Laboratory data

compound & method & cell volume \\
\hline
Pr3Tl (Pm-3m, Z = 1, diffraction) & experiment & 125.8 Å³, or 31.44 Å³ per atom \\
C16H10CoN12 (C2/m, Z = 2, 293 K, diffraction) & experiment & 917.8 Å³, or 11.77 Å³ per atom \\
H7C3N6Cl (C2/m, 136 atoms per cell, diffraction) & experiment & 1334 Å³, or 9.81 Å³ per atom \\
SnO (B10 or B11 type, P4/nmm, 4 atoms per cell) & experiment & 69.6 Å³, or 17.40 Å³ per atom \\
KGeBiS4 (P21/c, Z = 4, 93 K, diffraction) & experiment & 737.2 Å³, or 26.33 Å³ per atom \\
Bi2K (cF24, Fd-3m, 24 atoms per cell) & experiment & 862.8 Å³, or 35.95 Å³ per atom \\
Mg2Ga (hexagonal, P-62c, Z = 6) & experiment & 372.4 Å³, or 20.69 Å³ per atom \\
C8H12IN3 (P-1, 48 atoms per cell, 143 K, diffraction) & experiment & 546.4 Å³, or 11.38 Å³ per atom \\
MnCuH20C6O16 (P-1, Z = 1, 293 K, diffraction) & experiment & 386.2 Å³, or 8.78 Å³ per atom \\
SrMn3P4O14 (P21/c, 44 atoms per cell, 293 K, diffraction) & experiment & 535.6 Å³, or 12.17 Å³ per atom \\
CaTl (B2, Pm-3m, 2 atoms per cell) & experiment & 57.16 Å³, or 28.58 Å³ per atom \\
Na2TiF6 (hexagonal, P321, 27 atoms per cell) & experiment & 378.3 Å³, or 14.01 Å³ per atom \\
NiSe2 (pyrite type, Pa-3, Z = 4) & experiment & 210.6 Å³, or 17.55 Å³ per atom \\
PtSn4 (orthorhombic PtSn4, Ccce, 20 atoms per cell, Ccce setting, diffraction refinement) & experiment & 465.7 Å³, or 23.28 Å³ per atom \\
Hf6Ni16Si7 (Th6Mn23 type (G phase), Fm-3m, Z = 4) & experiment & 1478 Å³, or 12.74 Å³ per atom \\
NiTe2 (melonite, P-3m1, 3 atoms per cell) & experiment & 67.34 Å³, or 22.45 Å³ per atom \\
TiCd (B11, P4/nmm, Z = 2) & experiment & 75.51 Å³, or 18.88 Å³ per atom \\
Eu(OH)3 (P63/m, 14 atoms per cell, single crystal, single-crystal XRD) & experiment & 127.6 Å³, or 9.12 Å³ per atom \\
LiCdCrF6 (P-31c, Z = 2, powder X-ray diffraction) & experiment & 212.2 Å³, or 11.79 Å³ per atom \\
CaNiH3 (Pm-3m, Z = 1, powder) & experiment & 44.81 Å³, or 8.96 Å³ per atom \\
C (P63/mmc, 4 atoms per cell, diffraction) & experiment & 35.29 Å³, or 8.82 Å³ per atom \\
Na2BeSi2O6 (Fdd2, 264 atoms per cell, diffraction) & experiment & 3080 Å³, or 11.67 Å³ per atom \\
MgAl2O4 (Fd-3m, Z = 8, powder) & experiment & 525.8 Å³, or 9.39 Å³ per atom \\
Li8Pb3 (R-3m, hexagonal axes, Z = 3, diffraction) & experiment & 628.1 Å³, or 19.03 Å³ per atom \\